rhombohedral In$_3$Te$_2$Se$_2$ (R-3m, rhombohedral) | r2SCAN+rVV10 | energy of formation -0.51 eV per atom
trigonal AlGaN$_2$ (P3m1, trigonal), -1.2% biaxial strain in the (0001) plane | HSE06@PBE | theoretical smallest direct gap 4.268 eV
rhombohedral scandium trichloride (R-3, rhombohedral) | derived from perturbation theory for the dielectric response (r2SCAN) | largest principal refractive index 1.86 | largest principal Born charge of Sc 3.91 e
TaMo2SbN2 (P4mm), (110) surface, 8.7 Å film | PBEsol | surface energy 1.29 J/m²
LaIn3 (Pm-3m) | PBEsol | lattice constant a 4.710 Å | density 7.681 g/cm³ | mean distance to the nearest neighbour 3.331 Å [experiment: a = 4.732 Å]
monoclinic Ta$_2$SnPbO$_8$ (Cc, monoclinic), no spin | r2SCAN+rVV10 | energy of formation -2.50 eV per atom
cubic Cu$_2$TaTi (Fm-3m, cubic) | PET-MAD-S 1.6 (machine-learned potential) (remark: without LO-TO splitting) | top optical phonon 226 cm⁻¹
trigonal GaBNP (P3m1, trigonal), +1.5% biaxial strain in the (0001) plane | PBEsol on HSE06 bands with spin–orbit coupling | electron mobility at 300 K (mean over directions) 932.3 cm²/(V s) | electron mobility at 300 K (in the strained plane, on average) 827.6 cm²/(V s) | electron mobility at 300 K (normal to the strained plane) 1142 cm²/(V s) | hole mobility at 300 K (mean over directions) 187.1 cm²/(V s) | hole mobility at 300 K (in the strained plane, on average) 243.0 cm²/(V s) | hole mobility at 300 K (normal to the strained plane) 75.37 cm²/(V s)
cubic AgCNi$_3$ (Pm-3m, cubic) | PBE | volume 11.3 Å³ per atom
rhombohedral AuAgPt$_2$ (R-3m, rhombohedral) | r2SCAN+rVV10 | net moment 0.00 μB per atom
α-AlF3 (R-3c) | r2SCAN | energy of formation -3.87 eV per atom [experiment: formation enthalpy = -1504 kJ/mol (298 K)]
rhombohedral SnGeSSe (R3m, rhombohedral) | rSCAN | lowest optical phonon at the zone centre (negative if imaginary) 58.14 cm⁻¹